DFT results

Ru (11-20)/1L-PtS2 contact
functional: r2SCAN+rVV10
remark: the sheet didn't stay whole
unrelaxed work of separation W_sep: 5.39 J m⁻²
interface distance d: 1.37 Å
contact work function: 4.46 eV
shift of the vacuum level caused by the 2D overlayer: 1.14 eV

Zn2GeSiN4 [I-4, no. 82], vacancy on the Ge sublattice
functional: r2SCAN with HSE06 band edges
remark: further charges may be stable
number of unpaired electrons (q = -4): 0.00

Y3Ag2Ga [P-3m1]
functional: r2SCAN meta-GGA
product of resistivity and electron mean free path along the least favourable axis: 18.8 ×10⁻¹⁶ Ω m²

KBaAsO4 [Pnma], (001) surface, ending in Ba over 2 O
functional: r2SCAN meta-GGA
surface energy per unit area: 0.6 J m⁻²

TaTc [Pm-3m, no. 221]
functional: r2SCAN meta-GGA
volume per atom: 16 Å^3/atom
observed: volume = 15.96 Å³/atom (diffraction)

ZrNi2Si2 [I4/mmm]
functional: r2SCAN meta-GGA
rigidity modulus: 90 GPa
elastic modulus: 232 GPa

Sr2CoRuSi2 [P-4m2, no. 115]
functional: r2SCAN+rVV10
magnetic moment per atom: 0.1 Bohr magnetons per atom

Mo2Pt [I41/amd]
functional: r2SCAN meta-GGA
average QTAIM atomic volume of Mo: 13.9 Å3
average QTAIM atomic volume of Pt: 18.1 Å3

Bi4Nb2O11 [P-1, no. 2]
functional: HSE06 hybrid DFT
high-frequency relative permittivity: 5.50
optical index n: 2.35
birefringence magnitude: 0.092
normal-incidence reflectance below the band gap: 0.162
electronic contribution to the polarizability: 35.5 Å³ per formula unit

Cd2Zn2TeS3 [C2, no. 5]
functional: phonons at Γ and the response to a field (r2SCAN+rVV10)
AMSET input static dielectric constant ε_0: 9.6
effective polar-optical-phonon (POP) energy: 34 meV

Cs2RbK2CuSb2 [R-3m, no. 166]
functional: r2SCAN+rVV10 shifted to the HSE06 gap
calculated optical absorption onset relative to E_g: 0.34 eV
direct absorption onset at α = 10 μm⁻¹: 2.35 eV
α at 589 nm (direct transitions only): 0.92 per μm
ideal solar conversion efficiency of a 0.5 micron thick PV cell without phonon-assisted absorption: 16.9 %

Y2Au4Ga3Al [P-4m2, no. 115]
functional: r2SCAN meta-GGA
spectral reflectance R(λ) at 450 nm: 47 %
spectral reflectance R(λ) at 550 nm: 49 %
spectral reflectance R(λ) at 633 nm: 56 %
spectral reflectance R(λ) at 650 nm: 59 %

CsTaPS6 [P2_1/c, no. 14]
functional: r2SCAN+rVV10
minimum P–S interatomic distance: 1.98 Å
NN S–S separation: 2.07 Å
minimum Ta–S interatomic distance: 2.19 Å
minimum Cs–S interatomic distance: 3.45 Å

GeSb2Se4 [R3m, no. 160]
functional: HSE06 with spin–orbit coupling
electron effective mass along the lightest direction: 0.12 m0
maximum electron effective mass m*_e,max over all directions: 0.33 m0
DOS effective mass m_d* of the conduction band: 0.29 m0
conduction band effective density of states N_c at 300 K: 3.9e+18 cm^-3
effective mass (holes): 0.16 m0
smallest eigenvalue of the hole effective mass tensor: 0.14 m0

TiCo2Al3 [P4/mmm, no. 123]
functional: r2SCAN meta-GGA
n(Ti 3d) per atom summed over filled states: 3.0
E_F-referenced center of mass of the occupied Ti 3d partial DOS: -1.31 eV
n(Co 3d) per atom summed over filled states: 8.1
E_F-referenced center of mass of the occupied Co 3d partial DOS: -1.98 eV
n(Al 3p) per atom summed over filled states: 2.3
E_F-referenced center of mass of the occupied Al 3p partial DOS: -3.90 eV

boehmite (AlO(OH)) [Cmc2_1, no. 36]
functional: r2SCAN+rVV10
n(Al 3p) per atom summed over filled states: 0.7
aluminum 3p band centre (filled states only, valence band top at zero): -4.00 eV
n(O 2p) per atom summed over filled states: 5.1
oxygen 2p band centre (filled states only, valence band top at zero): -3.00 eV
n(H 1s) per atom summed over filled states: 0.4
hydrogen 1s band centre (filled states only, valence band top at zero): -6.43 eV

CePt2In7 [I4/mmm, no. 139]
functional: r2SCAN meta-GGA
energy above the convex hull: 0.0 meV per atom
atomization energy per atom: 3.82 eV per atom
ρ_calc: 9.47 g/cc
spin-orbit-corrected formation energy per atom: -0.596 eV per atom
N(E_F) with SOC: 0.40 per eV per atom

non-crystalline O66.67Sn33.33, As at the Sn position, ⟨E_f⟩ over sites, E_F = 0 relative to VBM, elemental references b-As (black) and gray Sn
functional: r2SCAN meta-GGA
remark: the same calculation in HSE06 failed its lab check; a learned potential made the glass
formation energy in charge state +1: 0.22 eV
formation energy in charge state 0: 2.40 eV
formation energy in charge state -1: 3.78 eV

RbK2TbV2O8(01-12) [P-3m1, no. 164], O-terminated, with KO beneath, from the bulk band edges
functional: r2SCAN meta-GGA
remark: 4f levels left out
surface ionization potential (IP): 6.7 eV

La8PtP3Te4 [R-3m, no. 166]
functional: r2SCAN+rVV10
elastic stiffness constant C11: 111 GPa
elastic stiffness constant C12: 38.6 GPa
elastic stiffness constant C13: 48.5 GPa
elastic stiffness constant C33: 98.9 GPa
elastic stiffness constant C44: 48.4 GPa
elastic stiffness constant C14: -17.7 GPa

MoIr on top of Ge (001)
functional: r2SCAN meta-GGA
interfacial energy per unit area (γ_int): 1.04 J m⁻²

LiSr2(CN2)Br3 [Fd-3m, no. 227], Li-on-Sr antisite defect, in the growth limit that most favours this defect
functional: r2SCAN with HSE06 band edges
remark: further charges may be stable
formation energy in the 0 charge state with the Fermi level at the valence band maximum: 2.71 eV
formation energy in the -1 charge state with the Fermi level at the valence band maximum: 3.82 eV

TaVPt2 [P4/mmm, no. 123]
functional: r2SCAN meta-GGA
spectral reflectance R(λ) at 450 nm: 54 %
spectral reflectance R(λ) at 550 nm: 58 %
spectral reflectance R(λ) at 633 nm: 59 %
spectral reflectance R(λ) at 650 nm: 60 %

InGaZnO4 [P2/m, no. 10], N-Zn pair (N(O)–Zn(Ga)), alloy in an ordered configuration
functional: HSE06 hybrid DFT
remark: the host may rearrange around N_O–Zn_Ga(+2); the host may rearrange around N_O(+3); N_O(+3) may not be converged
E_bind for N(O)^••• + Zn(Ga)′ -> (N(O)–Zn(Ga))^•• (energy cost of separating the pair): 1.78 eV